{"compound": "CuAlO2", "space_group": "Pna21", "method": "HSE06 hybrid DFT", "remark": "without LO-TO splitting", "top zone-centre optical mode [cm-1]": 836, "measured": "CuAlO2 (rhombohedral delafossite, R-3m): highest zone-centre phonon = 767.2 cm⁻¹ (Raman spectroscopy)"}
{"compound": "Ba₂Ag₈ZnHg", "space_group": "P6̄m2, no. 187", "method": "r2SCAN meta-GGA", "remark": "without LO-TO splitting", "top zone-centre optical mode [cm-1]": 186}